Calculated properties

Mg2AsN3 (Cmc2_1, No. 36) was studied in G₀W₀@r2SCAN, where its min. Eg^dir (G0W0, r2SCAN start) equals 4.84 eV and its direct QP gap minus fundamental QP gap (G_0W_0 from r2SCAN) equals 0.12 eV.
the sodium tin selenide Na2Sn2Se3 (Cc, No. 9) (start: r²SCAN) was studied in G₀W₀@r2SCAN, where its min. Eg^dir (G0W0, r2SCAN start) equals 2.51 eV and its direct QP gap minus fundamental QP gap (G_0W_0 from r2SCAN) equals 0.15 eV.
Within G₀W₀@r2SCAN, MgGeAs2 (I-42d) (start: r²SCAN) is found to have a min. Eg^dir (G0W0, r2SCAN start) of 1.70 eV and a direct QP gap minus fundamental QP gap (G_0W_0 from r2SCAN) of 0.00 eV.
the cadmium beryllium telluride Cd3BeTe4 (P-43m, No. 215) (start: r²SCAN) was studied in G₀W₀@r2SCAN, where its min. Eg^dir (G0W0, r2SCAN start) equals 2.39 eV and its direct QP gap minus fundamental QP gap (G_0W_0 from r2SCAN) equals 0.00 eV.
Experiment gives SiP (Cmc21) a band gap of 1.71 eV. SiP (P63/mmc) was studied in G₀W₀@r2SCAN, where its min. Eg^dir (G0W0, r2SCAN start) equals 2.71 eV and its direct QP gap minus fundamental QP gap (G_0W_0 from r2SCAN) equals 1.20 eV.
LiNbSeS (P63mc) (start: r²SCAN) was studied in G₀W₀@r2SCAN, where its min. Eg^dir (G0W0, r2SCAN start) equals 1.86 eV and its direct QP gap minus fundamental QP gap (G_0W_0 from r2SCAN) equals 0.71 eV.
Within G₀W₀@r2SCAN, AgMg2ScSe4 (Cmmm) (start: r²SCAN) is found to have a min. Eg^dir (G0W0, r2SCAN start) of 2.80 eV.